compound	space group	case	theory	remark	result	expt.
fluorite titanium(IV) oxide	Fm-3m, cubic	-	MS1	-	V/N 9 A^3/atom	TiO2 (P42/mnm): volume = 10.41 Å³/atom (diffraction)
a-Ta2O5	-	point defect C_i, site average	HSE06	this method missed its lab check; a learned potential made the glass	vertical defect level above E_v, charge state -3 to -2 2.39 eV; vertical defect level below E_c, charge state -3 to -2 2.50 eV; vertical defect level above E_v, charge state -3 to -4 4.31 eV; vertical defect level below E_c, charge state -3 to -4 0.60 eV; vertical defect level above E_v, charge state -4 to -3 2.33 eV; vertical defect level below E_c, charge state -4 to -3 2.55 eV	-
rhombohedral Co4 Ga3 Ge1	R3, rhombohedral	-	r2SCAN	-	formation enthalpy -0.1 eV atom⁻¹	-
C6H12N2O4	P-1	at 2 GPa	HSE06+D3	-	computed band-gap energy 4.7 eV	-